Measured properties

Researchers measured Na3MoNO3 (Pmn21, Z = 2, diffraction) and found that its volume of the conventional unit cell is 255.4 Å³.